Computed values

r²SCAN run on BaZn5 [Cmcm] finished: shear modulus of elasticity = 33.3 GPa, modulus of elasticity = 83.8 GPa, ν = 0.26, D_calc = 6.54 g/cm^3, bulk modulus of elasticity = 57.4 GPa, Ranganathan–Ostoja-Starzewski anisotropy index = 0.21
r²SCAN run on Er(HSO₄)₃-II finished: shear modulus of elasticity = 23.0 GPa, modulus of elasticity = 54.2 GPa, ν = 0.18, D_calc = 3.49 g/cm^3, bulk modulus of elasticity = 25.7 GPa, Ranganathan–Ostoja-Starzewski anisotropy index = 1.1
r²SCAN run on TiHg [No. 123] finished: shear modulus of elasticity = 52 GPa, modulus of elasticity = 136 GPa
r²SCAN run on Sr₃AgHClF₃ [No. 44] finished: shear modulus of elasticity = 13 GPa, modulus of elasticity = 34 GPa
r2SCAN+rVV10 run on TlGeS₂ [No. 62] finished: shear modulus of elasticity = 12.0 GPa, modulus of elasticity = 30.7 GPa, ν = 0.29, D_calc = 5.58 g/cm^3, bulk modulus of elasticity = 22.8 GPa, Ranganathan–Ostoja-Starzewski anisotropy index = 1.5
r²SCAN run on Ta₃Cr₃N [No. 227] finished: shear modulus of elasticity = 141 GPa, modulus of elasticity = 358 GPa
r²SCAN run on Y₆P₅Se [No. 12] finished: shear modulus of elasticity = 64.2 GPa, modulus of elasticity = 156 GPa, ν = 0.21, D_calc = 4.60 g/cm^3, bulk modulus of elasticity = 90.0 GPa, Ranganathan–Ostoja-Starzewski anisotropy index = 0.41
r²SCAN run on Ti2FeNi3ZnSn [R3m] finished: shear modulus of elasticity = 53 GPa, modulus of elasticity = 143 GPa
r²SCAN run on Fe₃Co₈Ga₅ [No. 166] finished: shear modulus of elasticity = 95.1 GPa, modulus of elasticity = 244 GPa, ν = 0.29, D_calc = 8.90 g/cm^3, bulk modulus of elasticity = 190 GPa, Ranganathan–Ostoja-Starzewski anisotropy index = 1.4
r²SCAN run on In₂AsTe [No. 123] finished: shear modulus of elasticity = 34 GPa, modulus of elasticity = 86 GPa
r²SCAN run on Ti₂VNiIr₂Al₂ [No. 115] finished: shear modulus of elasticity = 106 GPa, modulus of elasticity = 270 GPa, ν = 0.27, D_calc = 9.54 g/cm^3, bulk modulus of elasticity = 199 GPa, Ranganathan–Ostoja-Starzewski anisotropy index = 0.63
r²SCAN run on FeB-type zirconium monogermanide finished: shear modulus of elasticity = 75 GPa, modulus of elasticity = 190 GPa
r2SCAN+U+rVV10 run on Fe₃SI₄ [No. 1] finished: shear modulus of elasticity = 6 GPa, modulus of elasticity = 16 GPa
r2SCAN+rVV10 run on 1T-ZrS2 [P-3m1] finished: shear modulus of elasticity = 25.7 GPa, modulus of elasticity = 62.7 GPa, ν = 0.22, D_calc = 3.76 g/cm^3, bulk modulus of elasticity = 29.1 GPa, Ranganathan–Ostoja-Starzewski anisotropy index = 5.2; vs experimental value: density = 3.87 g/cm³ (hexagonal), bulk modulus = 32.7 GPa (powder, synchrotron XRD without pressure medium)
r²SCAN run on Mg₂NiCu [No. 225] finished: shear modulus of elasticity = 40.6 GPa, modulus of elasticity = 105 GPa, ν = 0.30, D_calc = 4.92 g/cm^3, bulk modulus of elasticity = 87.3 GPa, Ranganathan–Ostoja-Starzewski anisotropy index = 3.1
r²SCAN run on Cu₄HfTe₄ [No. 215] finished: shear modulus of elasticity = 26 GPa, modulus of elasticity = 69 GPa